Calculated properties

[r2SCAN] orthorhombic Sc₃CoC₄ [Immm, No. 71]: volume = 11.0 Å³/atom; vs expt.: volume = 11.11 Å³/atom (293 K, diffraction)
[PET-OMAD-S (machine-learned potential)] GeC [R-3m], +2.4% uniaxial strain along [0001], other dimensions held: energy relative to the unstrained cell = 10.05 meV/atom, uniaxial stress, positive in tension = 9.578 GPa
[PBEsol] trigonal PdTeSe [P3m1, No. 156]: logarithmic mean energy of the phonons that couple = 11.9 meV, London penetration depth without defects = 44 nm, coherence length without defects = 868 nm, product of λ and the phonons' mean square energy = 97 meV²
[r2SCAN] orthorhombic NaCa₄(BO₃)₃ [Ama2, No. 40]: density = 3.04 g/cm³, energy above competing phases = 30 meV/atom, cohesive energy = 6.14 eV/atom; vs expt.: density = 3.056 g/cm³ (polycrystal, X-ray density, powder X-ray diffraction)
[HSE06 defect energies in mass action] 4H-SiC crystal grown in hydrogen (10^−1 bar, 1800 °C, anion share 1) with Al incorporated at 10^19.6 cm⁻³ and then heat-treated at 1200 °C (remark: hydrogen from H2 or its compound with the anion, whichever gives it the lower chemical potential): log10 of the holes per cm³ = 18.42, supersaturation = -0.153 eV
[PBEsol] tetragonal CaCuSbAs [P4/nmm, No. 129]: net moment = 0.00 μB/atom
[r2SCAN+U+rVV10] orthorhombic BeMnF₄ [Cmm2, No. 35]: energy of formation = -3.16 eV/atom
[PBE] cubic BaPdAg [P2₁3, No. 198]: density = 6.47 g/cm³, energy above competing phases = 130 meV/atom, cohesive energy = 3.04 eV/atom, states at Fermi level = 0.28 per eV per atom